DFT results

crystal, symmetry, case, expt., theory, result
RbIF2, Pnnm, -, -, r2SCAN+rVV10, mass density 4.12 g/cm^3; ΔE vs. competing phases 65 meV atom⁻¹; cohesive energy E_c 3.00 eV/atom
β-FeLiPO4, -, -, "FeLiPO4 (orthorhombic olivine, Pnma): saturation moment per atom 0.6286 μB (single crystal, in a saturating field, 5 K, pulsed-field magnetization)", PBE+U, total magnetic moment per atom 0.00 Bohr magnetons per atom
AlB2-type TaB2, P6/mmm, at 9 GPa, TaB2 (P6/mmm) at ambient pressure: volume 8.90 Å³/atom (diffraction), GGA-PBEsol, average volume per atom 8.8 Å³ per atom
RbTeF5, Cmcm, -, -, r²SCAN, E_f -2.57 eV/atom